Simulation summary

At the DFT (r2SCAN) level, MnSc3Se6 [R-3] shows a calculated least direct gap of 0.24 eV.

At the hybrid DFT (HSE06) level, BiGaHfO5 [C2/c] shows a calculated least direct gap of 3.15 eV, a calculated band gap with spin-orbit coupling of 2.71 eV and a calculated least direct gap with spin-orbit coupling of 2.76 eV.

At the hybrid DFT (HSE06) level, AgSO4·H2O [P-1] shows a calculated least direct gap of 2.21 eV.

According to DFT (r2SCAN), NaBaAgSiTe4 [I-4] has a calculated least direct gap of 1.10 eV.

At the hybrid DFT (HSE06) level, AgCrO4 [P-1] shows a calculated least direct gap of 1.90 eV, a density of 3.84 g/cm³ and an energy above competing phases of 166 meV/atom.

According to hybrid DFT (HSE06), Tl2ZnF4 [I4/mmm] has a calculated least direct gap of 4.71 eV and a calculated band gap with spin-orbit coupling of 4.52 eV.

At the GW (G0W0 from r²SCAN) level, ordered ZnSe0.25S0.75 [P-43m] shows a calculated least direct gap of 3.35 eV, a quasiparticle weight at valence top of 0.78, a quasiparticle weight at conduction bottom of 0.81, a calculated band gap with spin-orbit coupling of 3.30 eV and a calculated least direct gap with spin-orbit coupling of 3.30 eV.

According to PBE+U, orthopyroxene-type manganese metagermanate has a calculated least direct gap of 1.67 eV.

At the HSEsol level, Li3Y7Ge2S8 [P1] shows a calculated least direct gap of 0.53 eV, a calculated band gap with spin-orbit coupling of 0.51 eV, a density of 4.06 g/cm³ and an energy above competing phases of 59 meV/atom.

According to hybrid DFT (HSE06), orthorhombic perovskite yttrium indium oxide has a calculated least direct gap of 4.28 eV and a calculated band gap with spin-orbit coupling of 4.27 eV. Experimentally, YInO3 (P63cm) has a band gap of 3.8 eV (powder, diffuse reflectance edge).

At the PBE0 level, tellurium tetrachloride [C2/c] (remark: it relaxed far from the starting structure) shows a calculated least direct gap of 4.90 eV.

At the hybrid DFT (HSE06) level, Ca3Si8P14 [P2_1/c] shows a calculated least direct gap of 1.94 eV, a density of 2.52 g/cm³ and an energy above competing phases of -5 meV/atom.

At the hybrid DFT (HSE06) level, Cu3PSe4 [Pmn21] shows a calculated least direct gap of 1.08 eV and a calculated band gap with spin-orbit coupling of 1.03 eV. In the lab, Cu3PSe4 (Pmn21) shows a band gap of 1.35 eV (optical band gap) and an optical gap of 1.4 eV (at room temperature, by diffuse reflectance, on a powder).

At the hybrid DFT (HSE06) level, Na2Ca3US6 [C2/m] shows a calculated least direct gap of 2.81 eV.

According to hybrid DFT (HSE06), Rb3Er3PaS8 [R-3m] (remark: 4f levels left out) has a calculated least direct gap of 1.87 eV.

At the hybrid DFT (HSE06) level, Ba2CrS3 [Pnma] shows a calculated least direct gap of 1.66 eV.

At the hybrid DFT (HSE06) level, FrOCN [Ima2] shows a calculated least direct gap of 5.46 eV, a calculated band gap with spin-orbit coupling of 5.33 eV and a calculated least direct gap with spin-orbit coupling of 5.33 eV.

According to vdW-DF-cx, Gd(NO3)(OH)2 [P2_1] has a calculated least direct gap of 3.40 eV.

At the hybrid DFT (HSE06) level, CsNa2Sb [Pmmn] shows a calculated least direct gap of 1.02 eV, a calculated band gap with spin-orbit coupling of 0.92 eV and a calculated least direct gap with spin-orbit coupling of 0.92 eV.

According to hybrid DFT (HSE06), YPdF6 [P-1] has a calculated least direct gap of 2.81 eV.

According to hybrid DFT (HSE06), Cu2MgZrO4 [P2/m] has a calculated least direct gap of 3.15 eV.

According to hybrid DFT (HSE06), RbKRuCl6 [P312] has a calculated least direct gap of 1.88 eV.

According to hybrid DFT (HSE06), NaAlSe2 [I4/mcm] has a calculated least direct gap of 3.50 eV, a calculated band gap with spin-orbit coupling of 3.21 eV, a density of 3.73 g/cm³ and an energy above competing phases of 28 meV/atom.

At the B3LYP level, Ag8GeS6 [Pna2_1] (remark: it relaxed far from the starting structure) shows a calculated least direct gap of 1.84 eV. Experiment gives it a band gap of 1.39 eV (single crystal, photocurrent quantum yield spectra).